Calculated properties

W₃Fe (Cmmm, No. 65); GGA-PBEsol; net magnetic moment μ: 0.5 μB per atom
Cr₂Se₂BrCl (Pmm2, No. 25); HSE; computed Eg^dir: 1.13 eV
Pt₂ZrIn(111) surface (Fm3̄m, No. 225), outermost layer half a plane of In, subsurface Pt; r²SCAN; surface relaxation Δz of the outer In atoms (relative to the slab center, outward positive): -0.15 angstrom
wurtzite ZnTe (P63mc); GLLB-SC; average electron effective mass: 0.10 m₀ [expt.: ZnTe (F-43m): electron mass = 0.12 m_e (average weighted mass)]
Ir2Al5 (P63/mmc); r²SCAN; plasma frequency: 2.12 eV; RMS Fermi velocity: 5.64 ×10⁵ m/s; λ × ρ0: 63.8 ×10⁻¹⁶ Ω m²; minimum unscreened plasma frequency: 1.63 eV; Drude plasma energy (maximum over directions): 2.32 eV; product of bulk resistivity and mean free path (ρ0λ) along the optimal axis: 56.5 ×10⁻¹⁶ Ω m²
Hf₅TaN₆ (C2/m, No. 12); r²SCAN; C_abs/V of a small sphere in water (400–700 nm): 31 μm²/μm³; C_abs/V of a small sphere in water (700–1350 nm): 1.1 μm²/μm³
L12 CrPt3 (Pm-3m); BEEF-vdW; formation energy per atom: -0.2 eV atom⁻¹
Ta₂RhB₂ (P4/mbm, No. 127); r²SCAN; colour parameter L*: 75; CIELAB red-green coordinate a*: 0.00; CIE b*: 1; chroma in the CIE L*a*b* colour space: 1
Mn₄Rh₂As₃ (Amm2, No. 38); r²SCAN; density of states at the Fermi level: 0.38 per eV per atom
Sr2AgAl3 (Cm); r²SCAN; bulk modulus B0: 46 GPa
SrCa₃Mn₂O₈ (P4mm, No. 99); r²SCAN+U; 11 component of the elastic stiffness tensor in Voigt notation: 299 GPa; 12 component of the elastic stiffness tensor in Voigt notation: 74.0 GPa; 13 component of the elastic stiffness tensor in Voigt notation: 85.3 GPa; 33 component of the elastic stiffness tensor in Voigt notation: 285 GPa; 44 component of the elastic stiffness tensor in Voigt notation: 83.7 GPa; 66 component of the elastic stiffness tensor in Voigt notation: 93.3 GPa
LaLuIr₄B₄N₂ (Cmmm, No. 65); HISS; bulk modulus B0: 266 GPa
rock salt BaS (Fm3̄m, No. 225); GGA-PBE; volume: 33 Å³ per atom [expt.: volume = 32.58 Å³/atom (diffraction)]
NbV2Sb (Ama2); r²SCAN; bulk modulus B0: 166 GPa
Pd₃Cu₂Au₈ (P2/m, No. 10); r²SCAN; ε2 at 3 eV excluding the intraband (Drude) term: 9.9; ε2 at 5 eV excluding the intraband (Drude) term: 5.2
Li₂ZnI₄ (Cmmm, No. 65); r²SCAN; average electron effective mass: 0.45 m₀
La₂IrSi (P2₁/m, No. 11); r²SCAN; plasma frequency: 2.62 eV; RMS Fermi velocity: 2.95 ×10⁵ m/s; λ × ρ0: 22.6 ×10⁻¹⁶ Ω m²; minimum unscreened plasma frequency: 1.98 eV; Drude plasma energy (maximum over directions): 3.35 eV; product of bulk resistivity and mean free path (ρ0λ) along the optimal axis: 14.8 ×10⁻¹⁶ Ω m²
Ru5Pt (P-62m); r²SCAN; ε2 at 0.5 eV excluding the intraband (Drude) term: 259; ε2 at 0.75 eV excluding the intraband (Drude) term: 106; ε2 at 1 eV excluding the intraband (Drude) term: 65; ε2 at 1.25 eV excluding the intraband (Drude) term: 58; ε2 at 1.5 eV excluding the intraband (Drude) term: 54; ε2 at 2 eV excluding the intraband (Drude) term: 52
Cs₂CuCrSe₄ (Fddd, No. 70); r²SCAN+rVV10; density of states at the Fermi level: 0.51 per eV per atom
WAl₂Cu (P4/mmm, No. 123); GGA-PBEsol; volume: 14 Å³ per atom
InSe (C2/m, No. 12), (100) plane strained biaxially by +1.5%, remaining dimensions unchanged; r²SCAN+D3(BJ) (remark: doubtful: it relaxed to a cell whose proportions differ from the given one's by over 8%); strain energy per atom: 2.821 meV/atom; mean in-plane stress (negative in compression): 1.077 GPa
Na₃UGe₂Se₆ (C2/m, No. 12); r²SCAN+rVV10; uranium 6d occupation number per atom: 2.7; uranium 5f occupation number per atom: 2.8; band center ε_5f − E_VBM of occupied U states: -0.97 eV; germanium 4s occupation number per atom: 1.9; band center ε_4s − E_VBM of occupied Ge states: -6.25 eV; germanium 4p occupation number per atom: 1.8
BaSrGe₂Se₄ (P2/m, No. 10); GGA-PBEsol (remark: doubtful); direction-averaged hole mass mh (harmonic mean): 0.559 m₀
Mn₅Ge₃ (C2/c, No. 15); r²SCAN; manganese 3d occupation number per atom: 5.7; band center ε_3d − EF of occupied Mn states: -2.80 eV; germanium 4s occupation number per atom: 1.5; band center ε_4s − EF of occupied Ge states: -9.38 eV; germanium 4p occupation number per atom: 3.3; band center ε_4p − EF of occupied Ge states: -3.67 eV